{"compound": "tetragonal MgIr2Si2", "space_group": "I4/mmm, No. 139", "method": "DFT-r2SCAN", "principal EFG component V_zz at the Mg site [×10²¹ V/m²]": -0.72, "asymmetry parameter of the electric field gradient at Mg": 0.00, "Mg quadrupolar coupling constant C_Q (absolute value) [MHz]": 3.47, "highest Mg NQR frequency [MHz]": 1.04, "principal EFG component V_zz at the Si site [×10²¹ V/m²]": -1.86, "asymmetry parameter of the electric field gradient at Si": 0.00}
{"compound": "orthorhombic ordered PbSe0.5Te0.5", "space_group": "Pmmn, No. 59", "expt.": "PbSe0.5Te0.5 (alloy, Fm-3m): band gap = 0.3 eV (300 K, optical gap)", "method": "DFT-HSE06", "calculated E_gap [eV]": 0.88}
{"compound": "monoclinic Pd2Cu2Ag3", "space_group": "Cm, No. 8", "system": "(010)-plane biaxial strain: +3%, cell clamped out of plane", "method": "DFT-r2SCAN", "mean nearest-neighbour distance [Å]": 2.753, "shortest Cu nearest-neighbour distance [Å]": 2.700, "maximum first-shell bond length around copper [Å]": 3.073}
{"compound": "Pb2HgNpO6", "space_group": "R3", "method": "DFT-r2SCAN", "6s orbital population per Pb atom (occupied states)": 1.9, "centroid of the occupied Pb 6s PDOS (E_VBM = 0) [eV]": -5.76, "6p orbital population per Pb atom (occupied states)": 0.9, "centroid of the occupied Pb 6p PDOS (E_VBM = 0) [eV]": -3.23, "5d orbital population per Hg atom (occupied states)": 9.9, "centroid of the occupied Hg 5d PDOS (E_VBM = 0) [eV]": -5.35}
{"compound": "cubic lanthanum titanium trioxide", "space_group": "Pm-3m, No. 221", "method": "r²SCAN+U", "Bader partial charge averaged over La sites [e]": 2.06, "Bader partial charge averaged over Ti sites [e]": 2.11, "Bader partial charge averaged over O sites [e]": -1.39}
{"compound": "orthorhombic Sr4AlRuO8", "space_group": "Cmmm, No. 65", "method": "DFT-r2SCAN", "separation of the two highest valence bands in the VBM spin channel [eV]": 0.00}
{"compound": "monoclinic ScAm2NbO6", "space_group": "P21/c, No. 14", "method": "DFT-r2SCAN", "distance to the convex hull [meV per atom]": 0.0, "cohesive energy of the solid [eV per atom]": 6.50, "crystal density [g/cm3]": 9.21, "E_form (SOC) [eV per atom]": -3.275}
{"compound": "monoclinic AgMnBrCl6", "space_group": "C2, No. 5", "method": "r²SCAN+U+rVV10", "valence-band hole effective mass at an angle of 14° to c [m0]": 1.6, "hole mass along the b-axis [m0]": 3.5, "effective hole mass along a direction tilted 14° from the normal to the b–c plane [m0]": 12}
{"compound": "monoclinic IrAt3", "space_group": "C2/m, No. 12", "method": "DFT-HSE06", "calculated E_gap [eV]": 1.69}
{"compound": "tetragonal YCoBN", "space_group": "P4/nmm, No. 129", "system": "neutral yttrium vacancy, 32-atom simulation cell", "method": "DFT-r2SCAN", "average outward displacement of the defect's nearest neighbors [Å]": 0.090, "max. displacement of host atoms [Å]": 0.127}
{"compound": "monoclinic Ti4Ir2Pt3", "space_group": "C2/m, No. 12", "method": "DFT-r2SCAN", "total spin mag. moment incl. SO coupling [μB per formula unit]": 1.30}
{"compound": "trigonal Ac3Al2RhO9", "space_group": "P-3m1, No. 164", "method": "DFT-r2SCAN", "in-plane (ab) hole effective mass [m0]": 3.1, "c-axis hole effective mass [m0]": 3.3}
{"compound": "monoclinic MgAgSe2O6", "space_group": "C2/m, No. 12", "system": "+2.4% [100] uniaxial strain", "method": "SevenNet-l3i5 (machine-learned potential)", "mean atomic volume [A^3/atom]": 16.0}
{"compound": "monoclinic Ti6Ni5Rh", "space_group": "C2/m, No. 12", "method": "DFT-r2SCAN", "average atomic basin volume of titanium from Bader analysis [Å³]": 10.1, "average atomic basin volume of nickel from Bader analysis [Å³]": 16.3, "average atomic basin volume of rhodium from Bader analysis [Å³]": 20.4}
{"compound": "monoclinic Pm2Sm3PuN6", "space_group": "C2/m, No. 12", "method": "DFT-r2SCAN", "N(E_F) with SOC [per eV per atom]": 0.28}
{"compound": "monoclinic Rb3Np3SnSe8", "space_group": "P2/m, No. 10", "method": "r²SCAN+rVV10", "density of states at the Fermi level [per eV per atom]": 0.19}
{"compound": "tetragonal BaMgRuIn2", "space_group": "P4/mmm, No. 123", "method": "DFT-r2SCAN", "reflectance at a wavelength of 450 nm [%]": 43, "reflectance at a wavelength of 550 nm [%]": 43, "reflectance at a wavelength of 633 nm [%]": 44, "reflectance at a wavelength of 650 nm [%]": 43}
{"compound": "VGe", "space_group": "P213", "system": "(001) surface, 9.6 Å film", "method": "DFT-r2SCAN", "work function [eV]": 4.19}
{"compound": "monoclinic Na5SiAs3", "space_group": "P21/c, No. 14", "method": "DFT-r2SCAN", "elastic tensor component C44 [GPa]": 17.4, "elastic tensor component C55 [GPa]": 17.1, "elastic tensor component C66 [GPa]": 21.7, "elastic tensor component C15 [GPa]": -2.4, "elastic tensor component C25 [GPa]": 0.9, "elastic tensor component C35 [GPa]": 7.8}
{"compound": "monoclinic CdAl4O7", "space_group": "C2/c, No. 15", "method": "DFT-PBEsol", "mean atomic volume [A^3/atom]": 12.2}
{"compound": "GaNbO4", "space_group": "P2/c", "method": "HSE06+BSE", "lowest direct exciton binding energy [eV]": 0.477, "n_BSE(589 nm)": 2.367}
{"compound": "hexagonal BaSrNi4Ge2", "space_group": "P-6m2, No. 187", "method": "DFT-r2SCAN", "mean atomic volume [A^3/atom]": 19.8}
{"compound": "monoclinic Mg8CuAg7Sb8", "space_group": "C2, No. 5", "system": "temperature: 200", "method": "r²SCAN+rVV10", "maximum directional lattice thermal conductivity at 200 K from the Boltzmann transport equation with r2SCAN [W/m-K]": 0.86, "κ_L (avg., isotopically pure, 200 K, r2SCAN-BTE) [W/m-K]": 0.81, "four-phonon scattering rate of heat-carrying phonons normalized to their total rate at 200 K (Boltzmann equation, r2SCAN functional) [%]": 15.8, "MFP below which phonons contribute 50% of κ_lat at 200 K (r²SCAN, BTE) [nm]": 25.3, "a-axis lattice thermal conductivity at 200 K (r2SCAN, phonon BTE) [W/m-K]": 0.77, "r2SCAN lattice thermal conductivity κ_L in the b direction at 200 K from the phonon Boltzmann equation [W/m-K]": 0.86}
{"compound": "tetragonal Fe5Co4Ni", "space_group": "P4/m, No. 83", "expt.": "Fe5Co4Ni (alloy, Im-3m): saturation moment per atom = 2.126 μB (300 K, VSM saturation at room temperature)", "method": "TPSS", "net magnetization [μB per atom]": 2.14}